Calculated properties

crystal, symmetry, case, method, remark, result, measured
Rb2PbTe3O12, "R-3m, #166", -, DFT-r2SCAN, -, volume 15.2 Å³ per atom, -
Ta6Mo, "R-3m, #166", -, DFT-r2SCAN, -, reflectance (450 nm) 48 %; reflectance (550 nm) 46 %; reflectance (633 nm) 47 %; reflectance (650 nm) 48 %, -
Ba3InBi, "C2/m, #12", -, r2SCAN+rVV10, -, permittivity at 633 nm (ε1) 3.1; permittivity at 633 nm (ε2) 11, -
MgPdZn2, "I4/mmm, #139", -, DFT-r2SCAN, -, permittivity at 633 nm (ε1) -6.4; permittivity at 633 nm (ε2) 21, -
ordered Cd0.75Zn0.25S0.5Te0.5, "Pmm2, #25", -, DFT-HSE06, -, calculated smallest direct gap 1.509 eV, -
Ba6P3S, "P21/c, #14", -, r2SCAN+rVV10, -, field gradient Vzz (S) 1.94 ×10²¹ V/m²; field gradient's asymmetry (S) 0.71; quadrupole coupling size (S) 3.26 MHz; highest NQR line (S) 1.76 MHz, -
DyCuCd, P-62m, -, DFT-r2SCAN, -, electron phonon coupling lambda 0.33; three lowest branches share of lambda 22 %; superconducting temperature without 4f moments 0.00 K; superconducting temperature anisotropic without 4f moments 0.00 K; Sommerfeld coefficient with phonon enhancement 4.7 mJ/(K² mol of formula units); states of both spins at Fermi level 0.50 per eV per atom, -
BaCu3O4, "Cmmm, #65", +2.25% axial strain in the [001] direction, MACE-MPA-0 (machine-learned potential), -, volume 15.9 Å³ per atom, unstrained BaCu3O4 (Cmmm): volume 14.97 Å³/atom (diffraction)
HfxZr1−xSiO4 (x = 0.75), "I41/amd, #141", substitutionally disordered alloy, DFT-HSE06, -, calculated band gap with spin-orbit coupling 6.68 eV, -
ZnBeTe2, "Pmc21, #26", -, r2SCAN and r2SCAN+rVV10, -, highest polar longitudinal frequency 485 cm-1, -
KFe2S3, "Cmcm, #63", -, DFT-HSE06, -, electronic permittivity 5.38; refractive index 2.32; birefringence 0.633; reflectance below the gap 0.158; electronic polarisability 19.6 Å³ per formula unit, -
GdMgAg2, "Fm-3m, #225", -, DFT-r2SCAN, -, colour CIELAB (L*) 79; colour CIELAB (a*) 2; colour CIELAB (b*) 15; colour CIELAB (C*) 15, -
BaAsS3, "P21/c, #14", -, r2SCAN and r2SCAN+rVV10, -, electronic permittivity 4.95; ionic permittivity 3.86; refractive index 2.23; birefringence 0.046; reflectance below the gap 0.144; electronic polarisability 18.4 Å³ per formula unit, -
Ca2ScGaO, P4/mmm, -, DFT-r2SCAN, -, nearest neighbours (Sc–O) 2.25 Å; nearest neighbours (Ca–O) 2.33 Å; nearest neighbours (Ca–Ga) 3.24 Å, -
Ba2In6BiSb, "Amm2, #38", -, DFT-PBEsol, -, density of states within about 0.4 eV of the Fermi level 0.464 states/eV per atom; highest zone-centre vibration of the computed cell 150.5 cm⁻¹; energy of mixing from BaIn3Bi and BaIn3Sb in the I4mm structure 0.781 meV/atom, -
PrNi2P2, "I4/mmm, #139", -, DFT-r2SCAN, -, "electrons per atom (filled shells, Pr 5d) 2.5; electrons per atom (filled shells, Ni 3d) 8.9; band centre from the Fermi level (filled shells, Ni 3d) -2.35 eV; electrons per atom (filled shells, P 3p) 3.7; band centre from the Fermi level (filled shells, P 3p) -4.84 eV", -
(010)-oriented ordered Mn2Ga0.5Al2.5 surface, "C2/m, #12", thickness t = 7.9 Å, PBEsol+DMFT, -, largest lasting moment of a d shell in the paramagnet 3.379 μB; largest instantaneous moment of a d shell 3.545 μB, -
Ba4Pd2O, "I4/mmm, #139", -, DFT-r2SCAN, -, elastic constant (C11) 64.3 GPa; elastic constant (C12) 22.6 GPa; elastic constant (C13) 24.4 GPa; elastic constant (C33) 50.4 GPa; elastic constant (C44) 11.7 GPa; elastic constant (C66) 13.7 GPa, -
IrRhZnGa, "F-43m, #216", -, r2SCAN+SOC, -, calculated band gap 0.00 eV, -
Fe2CoB2, Immm, -, DFT-r2SCAN, -, "electrons per atom (filled shells, Fe 3d) 6.7; band centre from the Fermi level (filled shells, Fe 3d) -3.15 eV; electrons per atom (filled shells, Co 3d) 7.8; band centre from the Fermi level (filled shells, Co 3d) -2.70 eV; electrons per atom (filled shells, B 2p) 2.8; band centre from the Fermi level (filled shells, B 2p) -5.27 eV", -
(10-10)-oriented CdCN2 surface, "R-3m, #166", thickness t = 6.1 Å, WC, doubtful: it includes the strain energy of another functional's geometry, surface energy 0.65 J/m², -
Cu4SnSb, "P4mm, #99", -, DFT-r2SCAN, -, density of states within about 0.2 eV of the Fermi level 0.281 states/eV per atom; shear modulus (Hill average) 43.39 GPa; Young's modulus (Hill average) 114.1 GPa; elastic constant C11 157.3 GPa; elastic constant C12 57.10 GPa; elastic constant C13 78.96 GPa, -
C15H8F5NO3, "P21, #4", -, r2SCAN+rVV10, -, volume 10.4 Å³ per atom, -
CoTi4(PO4)6, "R-3, #148", -, r2SCAN+U, -, mean Bader basin volume (Co) 10.9 Å³; mean Bader basin volume (Ti) 6.8 Å³; mean Bader basin volume (P) 2.8 Å³; mean Bader basin volume (O) 15.7 Å³, -
Ruddlesden–Popper Sr3V2O7, "I4/mmm, #139", -, spin-polarised G₀W₀@HSE06 (with PBEsol+U's spin-orbit coupling added), -, splitting of the conduction edge between the spins by G0W0 from HSE06 with spin-orbit coupling 0.00 eV; band gap by G0W0 from HSE06 with spin-orbit coupling 2.26 eV; margin from the conduction edge up to the lowest empty d level by G0W0 from HSE06 with spin-orbit coupling 0.00 eV, -
non-crystalline Hf0.76Al0.24O0.75N0.75, -, -, r2SCAN+rVV10, a learned potential made the glass, density 8.84 g/cm³, -
Y4Zr3O12, "P-1, #2", "substitutional aluminum on the zirconium site, Wyckoff position 1a (0, 0, 0)", DFT-HSE06, further charges may be stable, transition level above valence band (+1/-1) 1.37 eV; transition level below conduction band (+1/-1) 4.45 eV, -
film of tetragonal ScVO4(101) on hexagonal CuAlO2(10-10), -, -, r2SCAN+rVV10, -, work of separation 0.903 J/m²; shortest distance across 1.89 Å; interface dipole -1.44 eV, -
P63/mmc Zr(0001) on Im-3m Fe(110), -, -, r2SCAN+rVV10, -, work of separation 4.37 J/m²; shortest distance across 2.55 Å; contact potential -0.638 eV, -
Ce2Np2N7, "Fd-3m, #227", -, DFT-r2SCAN, -, "electrons per atom (filled shells, Ce 5d) 1.6; band centre from the valence band top (filled shells, Ce 5d) -2.71 eV; electrons per atom (filled shells, Ce 4f) 1.0; band centre from the valence band top (filled shells, Ce 4f) -1.05 eV; electrons per atom (filled shells, Np 6d) 1.9; band centre from the valence band top (filled shells, Np 6d) -3.48 eV", -
NbCr2InB4, Pmmm, -, DFT-HSE06, -, density of states within about 0.2 eV of the Fermi level 0.314 states/eV per atom, -
α-Bi2O2(SeO3), "Aem2, #39", "interstitial oxygen, under the most favorable growth conditions for the defect", r2SCAN+rVV10 with HSE06 band edges, further charges may be stable, formation energy with Fermi level at valence band top (charge -1) 3.75 eV, -